Simulation summary

Q: What does DFT-r2SCAN give for PbBeGeO4 [Cm]?
A: The mean Bader basin volume (Pb) is 23.1 Å³, the mean Bader basin volume (Be) is 1.4 Å³, the mean Bader basin volume (Ge) is 7.8 Å³ and the mean Bader basin volume (O) is 15.4 Å³.

Task: estimate the DFT-r2SCAN result for La2RuIr3Si4 [P-4m2].
Answer: states at the Fermi level 0.49 per eV per atom

Q: What does r2SCAN+rVV10 give for BiF₅ [I4/m]?
A: The elastic constant (C16) is 2.5 GPa.

Q: What does DFT-r2SCAN give for a self-trapped hole in ordered Ge₀.₂₅Si₀.₇₅O₂ [P3₂21]?
A: The trapping energy is 0.75 eV, the level above valence band is 2.10 eV, the distortion energy is 1.35 eV and the hopping barrier is 0.35 eV.

Q: What does DFT-r2SCAN give for Sc₃Ir₂Ga₄ [C2/m]?
A: The permittivity at 633 nm (ε1) is 0.80 and the permittivity at 633 nm (ε2) is 21.

Q: What does HSE06 + SOC give for holes in Ca₃P₃N₇ [P2/c]?
A: The Seebeck coefficient at 600 K (doping 1e+18 per cm³) is 721 μV/K, the Seebeck coefficient at 600 K (doping 1e+19 per cm³) is 523 μV/K, the Seebeck coefficient at 600 K (doping 1e+20 per cm³) is 325 μV/K and the Seebeck coefficient at 600 K (doping 1e+21 per cm³) is 133 μV/K.

Q: What does DFT-r2SCAN give for Rh₂Ge₃ [C2/m]?
A: The states at the Fermi level is 0.34 per eV per atom.

Q: What does r2SCAN+rVV10 give for LiF [I4/mmm]?
A: The density is 2.142 g/cm³, the mean distance to the nearest neighbour is 1.923 Å, the lattice constant a is 2.717 Å and the mean distance from the Li site to its first shell of neighbours is 1.923 Å.
In the lab, LiF (rock salt, Fm-3m) shows a density of 2.639 g/cm³ (X-ray).

Task: estimate the r2SCAN+rVV10 result for ScTeSe [Cmcm].
Answer: permittivity at 633 nm (ε1) 9.4 and permittivity at 633 nm (ε2) 7.9

Q: What does r2SCAN + SOC give for electrons in ordered SrTe₀.₈S₀.₂ [I4/mmm]?
A: The Seebeck coefficient at 900 K (doping 1e+18 per cm³) is -625 μV/K, the Seebeck coefficient at 900 K (doping 1e+19 per cm³) is -427 μV/K, the Seebeck coefficient at 900 K (doping 1e+20 per cm³) is -236 μV/K and the Seebeck coefficient at 900 K (doping 1e+21 per cm³) is -80 μV/K.

Q: What does a hybrid's calculation of manganese's light (HSE06 ΔSCF on r2SCAN+U's structure, scaled to measurement) give for K3Ca2SbO6 [C2/m]?
A: The energy of Mn²⁺'s emission is 1.869 eV.

Task: estimate the TASK result for a (112̄0)-oriented Zr₄C₃P surface [R3̄m] (8.4 Å thick film).
Answer: density of states within about 0.2 eV of the Fermi level 0.240 states/eV per atom

Task: estimate the r2SCAN+rVV10 result for LiAsTeO6 [P42nm].
Answer: density 5.81 g/cm³ and cohesive energy 4.11 eV/atom

Q: What does r2SCAN+DMFT at 600 K with U = 5 eV and a fixed double counting give for Y₂Fe₃Ru [R3̄m] (u: 5.0, double counting: fixed, bands: r2scan, kelvin: 600)?
A: The magnetic ions' share of the states at the poorer edge of the gap by DMFT, taken as 0 if there is no gap or a wide band sets it is 0.00 %.

Q: What does r2SCAN + SOC give for electrons in gamma-LiBO₂?
A: The highest power factor over relaxation time (300 K) is 3.1 ×10¹⁰ W/(m K² s), the highest power factor over relaxation time (600 K) is 8.7 ×10¹⁰ W/(m K² s) and the highest power factor over relaxation time (900 K) is 16 ×10¹⁰ W/(m K² s).

Task: estimate the r2SCAN+rVV10 result for TlAgNpSe₃ [Cmcm].
Answer: electrons per atom (filled shells, Tl 6s) 1.9, band centre from the valence band top (filled shells, Tl 6s) -4.35 eV, electrons per atom (filled shells, Tl 6p) 0.9, electrons per atom (filled shells, Ag 4d) 9.7, band centre from the valence band top (filled shells, Ag 4d) -3.90 eV and electrons per atom (filled shells, Np 6d) 2.3

Q: What does DFT-r2SCAN give for SrC₃Cl [P2₁/m]?
A: The calculated band gap is 0.00 eV.

Q: What does r2SCAN with HSE06 band edges give for a substitutional N impurity at the Se site in AgCuGeSe₃ [Cc] (Wyckoff 4a (0.37, 0.07, 0.63), at the chemical potential limit that most favors the defect)?
A: The formation energy with Fermi level at valence band top (charge 0) is 2.59 eV and the formation energy with Fermi level at valence band top (charge -1) is 2.75 eV.

Q: What does r2SCAN+D3(BJ)-ATM give for Sr2Cu2MgO2Se2 [I4/mmm]?
A: The lowest optical phonon at the zone centre (negative if imaginary) is 39.15 cm⁻¹, the mean electronic relative permittivity is 5.983 and the long-wavelength refractive index (mean over directions) is 2.446.

Task: estimate the DFT-r2SCAN result for Pu₃BiH₃ [Pm3̄n].
Answer: colour CIELAB (L*) 61, colour CIELAB (a*) 5, colour CIELAB (b*) -4 and colour CIELAB (C*) 6

Q: What does r2SCAN+rVV10 with HSE06 band edges give for R-3m LiPb(01-12) on C2/c Ta2O5(100) (remark: this method failed a lab check: a barrier's change between two metals on one substrate)?
A: The electron barrier is 0.269 eV and the hole barrier is 4.42 eV.

Task: estimate the DFT-r2SCAN result for a (041)-oriented TaB surface [Cmcm].
Answer: work function 4.65 eV
Experimentally, TaB (Cmcm) has a work function of 2.9 eV.

Q: What does DFT-r2SCAN give for TiPd₆Sb [P4/mmm]?
A: The energy of formation is -0.50 eV per atom.

Task: estimate the DFT-r2SCAN result for Nd₂(C₂O₄)(HPO₃)₂·4H₂O [P1̄].
Answer: shear modulus 20.0 GPa, Young's modulus 51.4 GPa, Poisson ratio 0.29, density 3.02 g/cm³, hydrostatic bulk modulus 32.3 GPa and universal anisotropy index 2.7

Task: estimate the DFT-r2SCAN result for KLiRh₂Pb₅ [I4/mcm].
Answer: volume 26.3 Å³ per atom

Q: What does DFT-r2SCAN give for YMgPd₄Ga₂ [R3̄m]?
A: The reflectance (450 nm) is 37 %, the reflectance (550 nm) is 55 %, the reflectance (633 nm) is 73 % and the reflectance (650 nm) is 75 %.

Q: What does DFT-r2SCAN give for Tm₂Pt [Pnma]?
A: The elastic constant (C44) is 28.4 GPa, the elastic constant (C55) is 16.6 GPa and the elastic constant (C66) is 37.1 GPa.

Task: estimate the DFT-r2SCAN result for MnPt₆In [Fm3̄m].
Answer: electrons per atom (filled shells, Mn 3d) 5.4, band centre from the Fermi level (filled shells, Mn 3d) -2.86 eV, electrons per atom (filled shells, Pt 5d) 9.0, band centre from the Fermi level (filled shells, Pt 5d) -3.26 eV, electrons per atom (filled shells, In 5s) 1.1 and band centre from the Fermi level (filled shells, In 5s) -6.74 eV

Task: estimate the r2SCAN+rVV10 result for USe₂Br₂ [P1̄].
Answer: volume 31.1 Å³ per atom

Task: estimate the DFT-r2SCAN result for a self-trapped electron in wurtzite ZnS (remark: no self-trapped carrier was found).
Answer: trapping energy 0.00 eV

Q: What does DFT-HSE06 give for a substitutional Mg impurity at the Ga site next to a substitutional N impurity at the As site in zincblende GaAs [F4̄3m]?
A: The net spin moment (charge -1) is 0 μB.

Task: estimate the r2SCAN+rVV10 result for Tl₂Sc₂NpS₆ [C2/m].
Answer: volume 25.7 Å³ per atom